First-principles data

Q: What does r²SCAN+rVV10 shifted to the HSE06 gap give for CdCsErTe₃ (#63)?
A: The n∞ is 2.53, the electronic dielectric constant is 6.41, the optical constant n at 589 nm is 2.80, the Δn (long-wavelength limit) is 0.172, the birefringence (λ = 589 nm) is 0.251 and the threshold energy for direct absorption of 1 per micrometer is 2.36 eV.

Q: What does r²SCAN+U shifted to the HSE06 gap give for Ge₃Ni₂O₈ (#12)?
A: The n∞ is 1.91, the electronic dielectric constant is 3.65, the optical constant n at 589 nm is 1.94, the Δn (long-wavelength limit) is 0.036, the birefringence (λ = 589 nm) is 0.034 and the Abbe coefficient is 42.

Q: What does r²SCAN+rVV10 shifted to the HSE06 gap give for CH₅N₅O₆PbS (#2)?
A: The n∞ is 1.82, the electronic dielectric constant is 3.33, the optical constant n at 589 nm is 1.87, the Δn (long-wavelength limit) is 0.155, the birefringence (λ = 589 nm) is 0.166 and the Abbe coefficient is 26.

Task: estimate the r²SCAN shifted to the HSE06 gap result for O₇OsRa₃ (#127).
Answer: n∞ 2.59, electronic dielectric constant 6.71, optical constant n at 589 nm 2.64, Δn (long-wavelength limit) 0.034, birefringence (λ = 589 nm) 0.098 and threshold energy for direct absorption of 1 per micrometer 1.10 eV

Task: estimate the r²SCAN shifted to the HSE06 gap result for NaRaCuF6 (P312).
Answer: n∞ 1.52, electronic dielectric constant 2.31, optical constant n at 589 nm 1.54, Δn (long-wavelength limit) 0.010, birefringence (λ = 589 nm) 0.012 and Abbe coefficient 28

Task: estimate the r²SCAN+rVV10 shifted to the HSE06 gap result for C₄H₃BF₂LiNO₄ (#62).
Answer: n∞ 1.51, electronic dielectric constant 2.29, optical constant n at 589 nm 1.53, Δn (long-wavelength limit) 0.119, birefringence (λ = 589 nm) 0.128 and Abbe coefficient 59

Task: estimate the r²SCAN+rVV10 shifted to the HSE06 gap result for BrCu-IV.
Answer: n∞ 2.13, electronic dielectric constant 4.54, optical constant n at 589 nm 2.22, Δn (long-wavelength limit) 0.010, birefringence (λ = 589 nm) 0.001 and threshold energy for direct absorption of 1 per micrometer 2.56 eV
As measured, BrCu (F-43m) has an electronic permittivity of 4.06. As measured, BrCu (cubic, F-43m) has a refractive index of 2.12.

Q: What does r²SCAN shifted to the HSE06 gap give for RaTi(BO3)2 (R-3m)?
A: The n∞ is 1.90, the electronic dielectric constant is 3.61, the optical constant n at 589 nm is 1.94, the Δn (long-wavelength limit) is 0.123, the birefringence (λ = 589 nm) is 0.137 and the Abbe coefficient is 28.

Task: estimate the r²SCAN shifted to the HSE06 gap result for KVP2S7 (C2).
Answer: n∞ 2.18, electronic dielectric constant 4.76, optical constant n at 589 nm 2.28, Δn (long-wavelength limit) 0.174, birefringence (λ = 589 nm) 0.231 and threshold energy for direct absorption of 1 per micrometer 2.47 eV

Q: What does r²SCAN+rVV10 shifted to the HSE06 gap give for MnNa₆Te₄ (#186)?
A: The n∞ is 2.20, the electronic dielectric constant is 4.85, the optical constant n at 589 nm is 2.38, the Δn (long-wavelength limit) is 0.004, the birefringence (λ = 589 nm) is 0.007 and the threshold energy for direct absorption of 1 per micrometer is 2.70 eV.

Q: What does r²SCAN shifted to the HSE06 gap give for LiGdPtSn (F-43m)?
A: The n∞ is 4.26, the electronic dielectric constant is 18.2, the optical constant n at 589 nm is 5.17, the threshold energy for direct absorption of 1 per micrometer is 1.47 eV, the computed excess of the optical onset over the energy gap is 0.50 eV and the threshold energy for direct absorption of 10 per micrometer is 1.52 eV.

Task: estimate the r²SCAN shifted to the HSE06 gap result for O₃SnSr (#15).
Answer: n∞ 1.84, electronic dielectric constant 3.38, optical constant n at 589 nm 1.87, Δn (long-wavelength limit) 0.030, birefringence (λ = 589 nm) 0.032 and Abbe coefficient 36

Q: What does r²SCAN+rVV10 shifted to the HSE06 gap give for CuF₃ (#12)?
A: The n∞ is 1.77, the electronic dielectric constant is 3.12, the optical constant n at 589 nm is 1.83, the Δn (long-wavelength limit) is 0.123, the birefringence (λ = 589 nm) is 0.141 and the Abbe coefficient is 16.

Task: estimate the r²SCAN+rVV10 shifted to the HSE06 gap result for O₂PtRb₃ (#58).
Answer: n∞ 1.94, electronic dielectric constant 3.75, optical constant n at 589 nm 1.90, Δn (long-wavelength limit) 0.078, birefringence (λ = 589 nm) 0.086 and threshold energy for direct absorption of 1 per micrometer 1.74 eV

Task: estimate the r²SCAN+rVV10 shifted to the HSE06 gap result for I₁₀RuY₆ (#2).
Answer: n∞ 2.65, electronic dielectric constant 7.03, optical constant n at 589 nm 2.57, Δn (long-wavelength limit) 0.291, birefringence (λ = 589 nm) 0.514 and threshold energy for direct absorption of 1 per micrometer 0.75 eV

Task: estimate the r²SCAN+U+rVV10 shifted to the HSE06 gap result for Cl₃MoSe (#15).
Answer: n∞ 2.28, electronic dielectric constant 5.21, optical constant n at 589 nm 2.43, Δn (long-wavelength limit) 0.087, birefringence (λ = 589 nm) 0.091 and threshold energy for direct absorption of 1 per micrometer 2.73 eV

Task: estimate the r²SCAN shifted to the HSE06 gap result for CdCsF₄K (#107).
Answer: n∞ 1.49, electronic dielectric constant 2.21, optical constant n at 589 nm 1.50, Δn (long-wavelength limit) 0.006, birefringence (λ = 589 nm) 0.006 and Abbe coefficient 75

Task: estimate the r²SCAN+rVV10 shifted to the HSE06 gap result for Br₅Ca₂Cs₃I₂ (#139).
Answer: n∞ 1.76, electronic dielectric constant 3.08, optical constant n at 589 nm 1.79, Δn (long-wavelength limit) 0.014, birefringence (λ = 589 nm) 0.016 and Abbe coefficient 31

Q: What does r²SCAN+rVV10 shifted to the HSE06 gap give for C₁₇H₁₂O₅ (#4)?
A: The n∞ is 1.88, the electronic dielectric constant is 3.54, the optical constant n at 589 nm is 1.98, the Δn (long-wavelength limit) is 0.416, the birefringence (λ = 589 nm) is 0.509 and the Abbe coefficient is 10.

Q: What does r²SCAN shifted to the HSE06 gap give for O₆Sr₂TaYb (#14)?
A: The n∞ is 1.82, the electronic dielectric constant is 3.32, the optical constant n at 589 nm is 1.84, the Δn (long-wavelength limit) is 0.006, the birefringence (λ = 589 nm) is 0.006 and the Abbe coefficient is 70.

Q: What does r²SCAN shifted to the HSE06 gap give for Rb3K5H8 (R-3m)?
A: The n∞ is 1.59, the electronic dielectric constant is 2.53, the optical constant n at 589 nm is 1.64, the Δn (long-wavelength limit) is 0.000, the birefringence (λ = 589 nm) is 0.000 and the Abbe coefficient is 17.

Q: What does r²SCAN+U shifted to the HSE06 gap give for Na2CoGeO4 (Pmn21)?
A: The n∞ is 1.69, the electronic dielectric constant is 2.86, the optical constant n at 589 nm is 1.72, the Δn (long-wavelength limit) is 0.026, the birefringence (λ = 589 nm) is 0.031 and the Abbe coefficient is 31.

Task: estimate the r²SCAN shifted to the HSE06 gap result for Hf₃N₂O₃ (#8).
Answer: n∞ 2.19, electronic dielectric constant 4.80, optical constant n at 589 nm 2.25, Δn (long-wavelength limit) 0.039, birefringence (λ = 589 nm) 0.045 and Abbe coefficient 28

Q: What does r²SCAN+rVV10 shifted to the HSE06 gap give for InCl (Cmcm)?
A: The n∞ is 2.53, the electronic dielectric constant is 6.40, the optical constant n at 589 nm is 2.86, the Δn (long-wavelength limit) is 0.281, the birefringence (λ = 589 nm) is 0.522 and the threshold energy for direct absorption of 1 per micrometer is 1.83 eV.